Simulation summary

Crystal & Symmetry & System & lab value & Theory & Remark & Result \\
\hline
AlTa2O6 & #136 & (110) facet & - & r²SCAN & - & surface energy 0.9 J/m² \\
Cs3GeS3 & #12 & - & - & r2SCAN+rVV10 shifted to the HSE06 gap & - & refractive index at long wavelengths 2.00; electronic permittivity 4.02; refractive index at 589 nm 2.09; birefringence at long wavelengths 0.012; birefringence at 589 nm 0.039; Abbe number 14 \\
FrHgSn & Cm & - & - & r²SCAN & - & volume 40 Å³ per atom \\
cubic AgBr(111)/trigonal HfS2(0001) junction & - & - & - & r2SCAN+rVV10 with HSE06 band edges & - & valence offset (film less substrate) 1.09 eV; conduction offset (film less substrate) 1.19 eV \\
VNiZn2 & P4mm & - & - & r²SCAN & - & mean Bader basin volume (V) 11.1 Å³; mean Bader basin volume (Ni) 13.0 Å³; mean Bader basin volume (Zn) 13.5 Å³ \\
YSc3O6 & #11 & Zr_Sc center, Wyckoff position 2e at (0.68, 0.25, 0.01) & - & HSE & - & transition level above valence band (+1/0) 4.23 eV; transition level below conduction band (+1/0) 0.04 eV \\
Zr2Si & #140 & - & volume 19.29 Å³/atom (diffraction) & GGA-PBEsol & - & volume 19 Å³ per atom \\
tetragonal AgAlSe2(110)/chalcopyrite MgGeAs2(110) junction & - & - & - & HSE & not checked against measurements & valence offset (film less substrate) -0.78 eV; conduction offset (film less substrate) 0.00 eV \\